First-principles data

Calculations on SrHf3N4 (P6_3/mmc) with r2SCAN meta-GGA yield an energy above hull of 14 meV/atom, a cohesive energy of 6.76 eV/atom, a states at Fermi level of 0.20 per eV per atom, an unenhanced Sommerfeld coefficient of 3.76 mJ/(mol K²), a density of 11.02 g/cm³ and a formation energy with spin-orbit coupling of -1.753 eV/atom.

With r²SCAN+rVV10, we obtain for amorphous silicon aluminum oxynitride (Al/(Si+Al) = 0.21, N/(N+O) = 0.21) (remark: a learned potential made the glass) a vibrational entropy at 300 K of 1.53 k_B per atom and a zero-point energy of 104 meV/atom.

Calculations on WCoP (Pnma) with r2SCAN meta-GGA yield an energy above hull of 7 meV/atom, a cohesive energy of 5.73 eV/atom, a states at Fermi level of 0.37 per eV per atom, an unenhanced Sommerfeld coefficient of 2.64 mJ/(mol K²), a density of 12.68 g/cm³ and a formation energy with spin-orbit coupling of -0.350 eV/atom.

With r2SCAN meta-GGA, we obtain for La3CoRh (P2_1/m) an energy above hull of 90 meV/atom, a cohesive energy of 4.70 eV/atom, a states at Fermi level of 0.80 per eV per atom, an unenhanced Sommerfeld coefficient of 9.45 mJ/(mol K²) and a density of 6.77 g/cm³.

With r²SCAN+rVV10, we obtain for a-C-H (36 at.% H, balance C, 2.627 g/cc) (remark: a learned potential made the glass; the glass is under strong stress) a vibrational entropy at 300 K of 0.374 k_B per atom and a zero-point energy of 236 meV/atom.

Calculations on Mg3ZnAl (C2/m) with r2SCAN meta-GGA yield an energy above hull of 78 meV/atom, a cohesive energy of 2.02 eV/atom, a states at Fermi level of 0.31 per eV per atom, an unenhanced Sommerfeld coefficient of 3.65 mJ/(mol K²) and a density of 2.76 g/cm³.

Calculations on Mg4In (Imma) with r2SCAN meta-GGA yield an energy above hull of 63 meV/atom, a cohesive energy of 1.87 eV/atom, a states at Fermi level of 0.37 per eV per atom, an unenhanced Sommerfeld coefficient of 4.40 mJ/(mol K²) and a density of 3.13 g/cm³.

With r2SCAN meta-GGA, we obtain for Pt2Al (Fm-3m) a lowest optical phonon at the zone centre (negative if imaginary) of 159.9 cm⁻¹, a mean linear thermal expansion coefficient at 300 K of 8.126 10⁻⁶/K, a mean Grüneisen parameter at 300 K of 1.952, a heat capacity at constant pressure at 300 K of 69.90 J/(mol K) and an entropy at 298.15 K of 98.58 J/(mol K).

Calculations on MgNi3B (Pm-3m) with PBEsol+DMFT yield an electronic heat capacity coefficient γ of 13.000 mJ/(mol K²).

With PBEsol+DMFT, we obtain for MnB4 (Pnnm) (+0.75% uniaxial strain along [100]) an electronic heat capacity coefficient γ of 8.855 mJ/(mol K²).

With r2SCAN meta-GGA, we obtain for RbLaSi(CN2)4 (I-4) a vibrational entropy (50 K) of 52 J/(mol K), a vibrational entropy (100 K) of 125 J/(mol K), a vibrational entropy (200 K) of 238 J/(mol K), a vibrational entropy (298 K) of 326 J/(mol K), a vibrational entropy (600 K) of 518 J/(mol K) and a vibrational entropy (1000 K) of 682 J/(mol K).

Calculations on ScCo2 (Fd-3m) with r2SCAN meta-GGA yield an energy above hull of 0.0 meV/atom, a cohesive energy of 4.77 eV/atom, a states at Fermi level of 0.98 per eV per atom, an unenhanced Sommerfeld coefficient of 6.96 mJ/(mol K²) and a density of 6.60 g/cm³. Experiment gives it a Sommerfeld coefficient of 24.39 mJ/(mol K²) (MgCu2 type).

Calculations on Sr3Ca3As4P2 (P-62m) with r²SCAN+rVV10 yield an isochoric heat capacity (50 K) of 91 J/(mol K), an isochoric heat capacity (100 K) of 198 J/(mol K), an isochoric heat capacity (200 K) of 266 J/(mol K), an isochoric heat capacity (298 K) of 283 J/(mol K), an isochoric heat capacity (600 K) of 295 J/(mol K) and an isochoric heat capacity (1000 K) of 298 J/(mol K).

Calculations on Ti6V9Al (Pm-3m) (double counting: fixed, bands: pbesol, kelvin: 600) with PBEsol+DMFT at 600 K with a fixed double counting yield a magnetic ions' share of the states at the poorer edge of the gap by DMFT, taken as 0 if there is no gap or a wide band sets it of 0.00 % and an electronic heat capacity coefficient by DMFT of 136 mJ/(mol K²).

Calculations on BaSrPt2 (P-6m2) with r2SCAN meta-GGA yield an energy above hull of 16 meV/atom, a cohesive energy of 4.68 eV/atom, a states at Fermi level of 0.23 per eV per atom, an unenhanced Sommerfeld coefficient of 2.12 mJ/(mol K²), a density of 8.79 g/cm³ and a formation energy with spin-orbit coupling of -0.827 eV/atom.

Calculations on V2WB6 (P6/mmm) with r2SCAN meta-GGA yield an energy above hull of 91 meV/atom, a cohesive energy of 6.60 eV/atom, a states at Fermi level of 0.38 per eV per atom, an unenhanced Sommerfeld coefficient of 8.10 mJ/(mol K²), a density of 7.98 g/cm³ and a formation energy with spin-orbit coupling of -0.539 eV/atom.

Calculations on BaScZn4 (P6/mmm) with r2SCAN meta-GGA yield an energy above hull of 0.0 meV/atom, a cohesive energy of 2.34 eV/atom, a states at Fermi level of 0.46 per eV per atom, an unenhanced Sommerfeld coefficient of 6.48 mJ/(mol K²) and a density of 5.51 g/cm³.

Calculations on B33 ZrAl with r2SCAN meta-GGA yield a vibrational entropy (50 K) of 3.6 J/(mol K), a vibrational entropy (100 K) of 15.4 J/(mol K), a vibrational entropy (200 K) of 38.6 J/(mol K), a vibrational entropy (298 K) of 55.8 J/(mol K), a vibrational entropy (600 K) of 88.8 J/(mol K) and a vibrational entropy (1000 K) of 114.0 J/(mol K).

Calculations on Ag2SiSe3 (P2_1/c) with r²SCAN, quasi-harmonic to first order, at constant pressure, with the electrons' part, if any yield a heat capacity at constant pressure at 300 K by r2SCAN of 142.2 J/(mol K).

With r²SCAN+rVV10, we obtain for a-Si0.58P0.16Ti0.15B0.11O2.025 (remark: a learned potential made the glass; the cells have voids) a vibrational entropy at 300 K of 1.78 k_B per atom and a zero-point energy of 104 meV/atom.

With PBEsol+DMFT, we obtain for the (10-10) surface of FeGa2Al6 (P-62m) (12.1 Å film) an electronic heat capacity coefficient γ of 19.602 mJ/(mol K²).

Calculations on the (100) surface of CaFePN (P4/nmm) (3.6 Å film) with PBEsol+DMFT yield an electronic heat capacity coefficient γ of 38.496 mJ/(mol K²).

Calculations on hexagonal perovskite Ba5Ta4O15 with r2SCAN meta-GGA yield a volume at 300 K of 14.56 Å³/atom, a density at 300 K of 7.84 g/cm³, a static bulk modulus of 126 GPa, a bulk modulus at 0 K of 123 GPa, a bulk modulus at 300 K of 120 GPa and a heat capacity at constant pressure at 300 K of 492 J/(mol K). In experiments on it, the volume is 14.23 Å³/atom (diffraction).

Calculations on K3GeSe3 (C2/m) with r²SCAN+rVV10 yield a vibrational entropy (50 K) of 49.0 J/(mol K), a vibrational entropy (100 K) of 123.9 J/(mol K), a vibrational entropy (200 K) of 227.5 J/(mol K), a vibrational entropy (298 K) of 293.3 J/(mol K), a vibrational entropy (600 K) of 413.0 J/(mol K) and a vibrational entropy (1000 K) of 501.2 J/(mol K).